Calculated properties

At the first-order quasi-harmonic phonons in HSE06 (with r²SCAN's k-mesh correction) level, trigonal MgCu6Zn5 [#164] shows a mean linear thermal expansion at 300 K by HSE06 of 22.1 10⁻⁶/K, a mean Grüneisen parameter at 300 K by HSE06 of 2.18, a thermal pressure coefficient at 300 K by HSE06 of 6.46 MPa/K, a Reuss bulk modulus at 300 K by HSE06 of 90.8 GPa, a heat capacity at constant pressure at 300 K by HSE06 of 300 J/(mol K) and a volume at 300 K with vibrations by HSE06 of 13.67 Å³ per atom.
According to first-order quasi-harmonic phonons in HSE06 (with r²SCAN's k-mesh correction), chalcopyrite zinc germanium diarsenide (ZnGeAs2) [#122] has a mean linear thermal expansion at 300 K by HSE06 of 6.9 10⁻⁶/K, a mean linear thermal expansion from 300 to 1000 K by HSE06 of 7.5 10⁻⁶/K, a mean Grüneisen parameter at 300 K by HSE06 of 0.83, a thermal pressure coefficient at 300 K by HSE06 of 1.41 MPa/K, a Reuss bulk modulus at 300 K by HSE06 of 66.6 GPa and a heat capacity at constant pressure at 300 K by HSE06 of 93.6 J/(mol K).
According to first-order quasi-harmonic phonons in HSE06 (with r²SCAN's k-mesh correction), rhombohedral Ca3MoO6 [#148] has a mean linear thermal expansion at 300 K by HSE06 of 9.0 10⁻⁶/K, a mean linear thermal expansion from 300 to 1000 K by HSE06 of 10.4 10⁻⁶/K, a mean Grüneisen parameter at 300 K by HSE06 of 1.29, a thermal pressure coefficient at 300 K by HSE06 of 3.02 MPa/K, a Reuss bulk modulus at 300 K by HSE06 of 110.0 GPa and a heat capacity at constant pressure at 300 K by HSE06 of 198 J/(mol K).
At the first-order quasi-harmonic phonons in HSE06 (with r²SCAN's k-mesh correction) level, YCu2 [Imma] shows a mean linear thermal expansion at 300 K by HSE06 of 16.62 10⁻⁶/K, a mean linear thermal expansion from 300 to 1000 K by HSE06 of 17.1 10⁻⁶/K, a mean Grüneisen parameter at 300 K by HSE06 of 1.66, a thermal pressure coefficient at 300 K by HSE06 of 3.68 MPa/K, a Reuss bulk modulus at 300 K by HSE06 of 70.4 GPa and a heat capacity at constant pressure at 300 K by HSE06 of 75.3 J/(mol K).
According to first-order quasi-harmonic phonons in HSE06 (with r²SCAN's k-mesh correction), tetragonal magnesium germanium diphosphide (MgGeP2) [#122] has a mean linear thermal expansion at 300 K by HSE06 of 4.2 10⁻⁶/K, a mean linear thermal expansion from 300 to 1000 K by HSE06 of 5.2 10⁻⁶/K, a mean Grüneisen parameter at 300 K by HSE06 of 0.55, a thermal pressure coefficient at 300 K by HSE06 of 0.90 MPa/K, a Reuss bulk modulus at 300 K by HSE06 of 70.3 GPa and a heat capacity at constant pressure at 300 K by HSE06 of 86.8 J/(mol K).
At the first-order quasi-harmonic phonons in HSE06 (with r²SCAN's k-mesh correction) level, orthorhombic hafnium(IV) oxide (HfO2) [#60] shows a mean linear thermal expansion at 300 K by HSE06 of 2.7 10⁻⁶/K, a mean linear thermal expansion from 300 to 1000 K by HSE06 of 3.8 10⁻⁶/K, a mean Grüneisen parameter at 300 K by HSE06 of 0.61, a thermal pressure coefficient at 300 K by HSE06 of 1.56 MPa/K, a Reuss bulk modulus at 300 K by HSE06 of 190.5 GPa and a heat capacity at constant pressure at 300 K by HSE06 of 57.6 J/(mol K). Experimentally, HfO2 (PbCl2 type, Pnma) has a bulk modulus of 340 GPa. Experimentally, HfO2 (phase not stated) has a linear thermal expansion coefficient of 6.5 10⁻⁶/K and a heat capacity of 59.9 J/(mol K) (296.34 K).
At the first-order quasi-harmonic phonons in HSE06 (with r²SCAN's k-mesh correction) level, hexagonal aluminium diboride (AlB2) [#191] shows a mean linear thermal expansion at 300 K by HSE06 of 9.4 10⁻⁶/K, a mean linear thermal expansion from 300 to 1000 K by HSE06 of 11.9 10⁻⁶/K, a mean Grüneisen parameter at 300 K by HSE06 of 1.676, a thermal pressure coefficient at 300 K by HSE06 of 5.16 MPa/K, a Reuss bulk modulus at 300 K by HSE06 of 181.0 GPa and a heat capacity at constant pressure at 300 K by HSE06 of 48.3 J/(mol K). Experimentally, AlB2 (P6/mmm) has a bulk modulus of 170 GPa and a heat capacity of 43.64 J/(mol K) (AlB2 type).
According to first-order quasi-harmonic phonons in HSE06 (with r²SCAN's k-mesh correction), zinc monoxide (ZnO) has a mean linear thermal expansion at 300 K by HSE06 of 4.8 10⁻⁶/K, a mean linear thermal expansion from 300 to 1000 K by HSE06 of 6.3 10⁻⁶/K, a mean Grüneisen parameter at 300 K by HSE06 of 0.74, a thermal pressure coefficient at 300 K by HSE06 of 2.04 MPa/K, a Reuss bulk modulus at 300 K by HSE06 of 140.4 GPa and a heat capacity at constant pressure at 300 K by HSE06 of 40.2 J/(mol K). When it is measured, the linear thermal expansion coefficient is 4 10⁻⁶/K (zincite), the Grüneisen parameter is 0.81, the bulk modulus is 143 GPa and the heat capacity is 40.2 J/(mol K) (hexagonal, single crystal).
According to first-order quasi-harmonic phonons in HSE06 (with r²SCAN's k-mesh correction), orthorhombic LaSi3N5 [#19] has a mean linear thermal expansion at 300 K by HSE06 of 3.9 10⁻⁶/K, a mean linear thermal expansion from 300 to 1000 K by HSE06 of 5.2 10⁻⁶/K, a mean Grüneisen parameter at 300 K by HSE06 of 0.96, a thermal pressure coefficient at 300 K by HSE06 of 2.02 MPa/K, a Reuss bulk modulus at 300 K by HSE06 of 172.4 GPa and a heat capacity at constant pressure at 300 K by HSE06 of 135.9 J/(mol K).
According to first-order quasi-harmonic phonons in HSE06 (with r²SCAN's k-mesh correction), tetragonal MgAl10GeN12 [#111] has a mean linear thermal expansion at 300 K by HSE06 of 3.3 10⁻⁶/K, a mean linear thermal expansion from 300 to 1000 K by HSE06 of 5.1 10⁻⁶/K, a mean Grüneisen parameter at 300 K by HSE06 of 0.82, a thermal pressure coefficient at 300 K by HSE06 of 1.96 MPa/K, a Reuss bulk modulus at 300 K by HSE06 of 199.8 GPa and a heat capacity at constant pressure at 300 K by HSE06 of 367 J/(mol K).
According to first-order quasi-harmonic phonons in HSE06 (with r²SCAN's k-mesh correction), YNbN2 [P63/mmc] has a mean linear thermal expansion at 300 K by HSE06 of 5.3 10⁻⁶/K, a mean linear thermal expansion from 300 to 1000 K by HSE06 of 6.4 10⁻⁶/K, a mean Grüneisen parameter at 300 K by HSE06 of 1.55, a thermal pressure coefficient at 300 K by HSE06 of 3.97 MPa/K, a Reuss bulk modulus at 300 K by HSE06 of 248.6 GPa and a heat capacity at constant pressure at 300 K by HSE06 of 74.8 J/(mol K).
According to first-order quasi-harmonic phonons in HSE06 (with r²SCAN's k-mesh correction), hexagonal Cu3Ga [#194] has a mean linear thermal expansion at 300 K by HSE06 of 19.7 10⁻⁶/K, a mean Grüneisen parameter at 300 K by HSE06 of 2.25, a thermal pressure coefficient at 300 K by HSE06 of 7.09 MPa/K, a Reuss bulk modulus at 300 K by HSE06 of 112.9 GPa, a heat capacity at constant pressure at 300 K by HSE06 of 100.0 J/(mol K) and a volume at 300 K with vibrations by HSE06 of 12.85 Å³ per atom.
At the first-order quasi-harmonic phonons in HSE06 (with r²SCAN's k-mesh correction) level, trigonal LaMg2P2 [#164] shows a mean linear thermal expansion at 300 K by HSE06 of 11.0 10⁻⁶/K, a mean linear thermal expansion from 300 to 1000 K by HSE06 of 11.9 10⁻⁶/K, a mean Grüneisen parameter at 300 K by HSE06 of 1.42, a thermal pressure coefficient at 300 K by HSE06 of 2.41 MPa/K, a Reuss bulk modulus at 300 K by HSE06 of 71.1 GPa and a heat capacity at constant pressure at 300 K by HSE06 of 115.5 J/(mol K).
At the first-order quasi-harmonic phonons in HSE06 (with r²SCAN's k-mesh correction) level, orthorhombic InAl4N5 [#36] shows a mean linear thermal expansion at 300 K by HSE06 of 3.1 10⁻⁶/K, a mean linear thermal expansion from 300 to 1000 K by HSE06 of 4.8 10⁻⁶/K, a mean Grüneisen parameter at 300 K by HSE06 of 0.76, a thermal pressure coefficient at 300 K by HSE06 of 1.79 MPa/K, a Reuss bulk modulus at 300 K by HSE06 of 191.5 GPa and a heat capacity at constant pressure at 300 K by HSE06 of 160 J/(mol K).
At the first-order quasi-harmonic phonons in HSE06 (with r²SCAN's k-mesh correction) level, RhGe [Pnma] shows a mean linear thermal expansion at 300 K by HSE06 of 11.5 10⁻⁶/K, a mean linear thermal expansion from 300 to 1000 K by HSE06 of 12.2 10⁻⁶/K, a mean Grüneisen parameter at 300 K by HSE06 of 2.20, a thermal pressure coefficient at 300 K by HSE06 of 5.79 MPa/K, a Reuss bulk modulus at 300 K by HSE06 of 161.9 GPa and a heat capacity at constant pressure at 300 K by HSE06 of 48.2 J/(mol K).
According to first-order quasi-harmonic phonons in HSE06 (with r²SCAN's k-mesh correction), tetragonal K4Zn3F10 [#139] has a mean linear thermal expansion at 300 K by HSE06 of 21.5 10⁻⁶/K, a mean Grüneisen parameter at 300 K by HSE06 of 1.46, a thermal pressure coefficient at 300 K by HSE06 of 3.79 MPa/K, a Reuss bulk modulus at 300 K by HSE06 of 55.1 GPa, a heat capacity at constant pressure at 300 K by HSE06 of 398 J/(mol K) and a volume at 300 K with vibrations by HSE06 of 14.76 Å³ per atom.
At the first-order quasi-harmonic phonons in HSE06+D3 (with r²SCAN's k-mesh correction) level, tetragonal Nb3S2 [#139] (remark: relaxed again to a c axis 7% shorter than its try's) shows a mean linear thermal expansion at 300 K by HSE06 of 8.35 10⁻⁶/K, a mean linear thermal expansion from 300 to 1000 K by HSE06 of 9.0 10⁻⁶/K, a mean Grüneisen parameter at 300 K by HSE06 of 1.60, a thermal pressure coefficient at 300 K by HSE06 of 3.85 MPa/K and a heat capacity at constant pressure at 300 K by HSE06 of 114.0 J/(mol K).
At the first-order quasi-harmonic phonons in HSE06 (with r²SCAN's k-mesh correction) level, cubic Laves phase SrPd2 [Fd-3m] shows a mean linear thermal expansion at 300 K by HSE06 of 15.28 10⁻⁶/K, a mean linear thermal expansion from 300 to 1000 K by HSE06 of 15.7 10⁻⁶/K, a mean Grüneisen parameter at 300 K by HSE06 of 1.88, a thermal pressure coefficient at 300 K by HSE06 of 3.72 MPa/K, a Reuss bulk modulus at 300 K by HSE06 of 77.4 GPa and a heat capacity at constant pressure at 300 K by HSE06 of 75.3 J/(mol K).
At the first-order quasi-harmonic phonons in HSE06 (with r²SCAN's k-mesh correction) level, HfZr2C3 [Immm] shows a mean linear thermal expansion at 300 K by HSE06 of 5.7 10⁻⁶/K, a mean linear thermal expansion from 300 to 1000 K by HSE06 of 6.8 10⁻⁶/K, a mean Grüneisen parameter at 300 K by HSE06 of 1.67, a thermal pressure coefficient at 300 K by HSE06 of 4.06 MPa/K, a Reuss bulk modulus at 300 K by HSE06 of 234.1 GPa and a heat capacity at constant pressure at 300 K by HSE06 of 114.0 J/(mol K).
According to first-order quasi-harmonic phonons in HSE06 (with r²SCAN's k-mesh correction), orthorhombic BiSc3Te2 [#71] has a mean linear thermal expansion at 300 K by HSE06 of 14.4 10⁻⁶/K, a mean linear thermal expansion from 300 to 1000 K by HSE06 of 15.0 10⁻⁶/K, a mean Grüneisen parameter at 300 K by HSE06 of 1.825, a thermal pressure coefficient at 300 K by HSE06 of 2.87 MPa/K, a Reuss bulk modulus at 300 K by HSE06 of 64.2 GPa and a heat capacity at constant pressure at 300 K by HSE06 of 150.0 J/(mol K).
According to first-order quasi-harmonic phonons in HSE06 (with r²SCAN's k-mesh correction), zinc-blende magnesium telluride (MgTe) has a mean linear thermal expansion at 300 K by HSE06 of 5.8 10⁻⁶/K, a mean linear thermal expansion from 300 to 1000 K by HSE06 of 6.4 10⁻⁶/K, a mean Grüneisen parameter at 300 K by HSE06 of 0.55, a thermal pressure coefficient at 300 K by HSE06 of 0.64 MPa/K, a Reuss bulk modulus at 300 K by HSE06 of 36.2 GPa and a heat capacity at constant pressure at 300 K by HSE06 of 47.0 J/(mol K).
According to first-order quasi-harmonic phonons in HSE06 (with r²SCAN's k-mesh correction), hexagonal Ba3(BO3)As [#194] has a mean linear thermal expansion at 300 K by HSE06 of 14.6 10⁻⁶/K, a mean Grüneisen parameter at 300 K by HSE06 of 1.38, a thermal pressure coefficient at 300 K by HSE06 of 1.98 MPa/K, a Reuss bulk modulus at 300 K by HSE06 of 43.8 GPa, a heat capacity at constant pressure at 300 K by HSE06 of 162.4 J/(mol K) and a volume at 300 K with vibrations by HSE06 of 23.38 Å³ per atom. In experiments on it, the volume is 22.50 Å³/atom (diffraction).